Calculated properties

compound, symmetry, system, expt., functional, remark, result
AsBiMo, "Cmc2_1, No. 36", -, -, PET-MAD-S 1.6 (machine-learned potential), -, isotropic shear modulus μ (Hill approximation) 58.10 GPa; modulus of elasticity (Hill average) 149.3 GPa; ν_H 0.284; longitudinal sound speed in the polycrystalline material 4.387 km/s; polycrystalline transverse sound velocity 2.408 km/s; Debye temperature from elastic constants 289.8 K
Ag3VSe4, P-43m, at 300 K, -, r²SCAN+rVV10, -, lattice component of thermal conductivity (κ_l) 1.2 W/m·K; phonon thermal conductivity of the isotopically pure crystal 1.2 W/m·K; lattice thermal conductivity κ_L for 100 nm grains 0.87 W/m·K; lattice thermal diffusivity 0.90 mm²/s; constant-volume heat capacity 1.39 MJ/(m³ K); heat-capacity-weighted anharmonic linewidth (% of frequency) 4.5
silver gallium oxide, "Pna2_1, No. 33", "P-for-O substitution (3-fold site), 1 in 16", -, DFT (LDA), -, net spin magnetization integrated over the cell 0.924 Bohr magnetons; maximum local spin moment 0.133 Bohr magnetons
CoPt2Sc3, "P4/mmm, No. 123", -0.75% biaxial strain in the (001) plane, -, SCAN, doubtful, electron spin polarization in an energy window around E_F 29.11 %; maximum local spin moment 1.404 Bohr magnetons
Ba5Bi2O2, "C2/m, No. 12", -, -, r²SCAN+rVV10, -, ρ 6.13 g cm⁻³; decomposition energy (negative if stable) 89 meV per atom; cohesive energy (E_coh) 4.32 eV atom⁻¹
ErPdP, Pnma, -, -, DFT-r2SCAN, -, heat of formation -1.40 eV atom⁻¹
SrZrZn4, P6/mmm, -, -, DFT-r2SCAN, -, average Bader volume of Sr 21.3 Å3; average Bader volume of Zr 15.8 Å3; average Bader volume of Zn 21.9 Å3
3R-niobium disulfide, -, +4.5% shear strain between [11-20] and [0001], "unstrained NbS2 (3-layer polytype, R3m): highest zone-centre phonon = 450 cm⁻¹ (Raman spectroscopy)", GFN1-xTB (tight binding), doubtful: it relaxed to a cell whose proportions differ from the given one's by over 8%; without LO-TO splitting, highest optical phonon frequency at Γ 343 cm⁻¹
Ag4CuSe8Sn3, "C2/m, No. 12", -, -, DFT-r2SCAN, -, density of states at the Fermi level with spin-orbit coupling 0.29 per eV per atom
In6TiZr5, "Immm, No. 71", -, -, DFT-r2SCAN, -, elastic stiffness constant C11 144 GPa; elastic stiffness constant C12 74.0 GPa; elastic stiffness constant C13 77.2 GPa; elastic stiffness constant C22 143 GPa; elastic stiffness constant C23 75.4 GPa; elastic stiffness constant C33 143 GPa
AgGeInSe4, "I-4, No. 82", -, -, r²SCAN+rVV10, -, atomic volume 25.9 Å3/atom
Ag2As2Cs3Na, "Pm, No. 6", -, -, r²SCAN+SOC, -, valence-band spin splitting 46 meV; conduction-band spin splitting 0.00 meV; linear spin-splitting coefficient of the conduction band 0.15 eV Å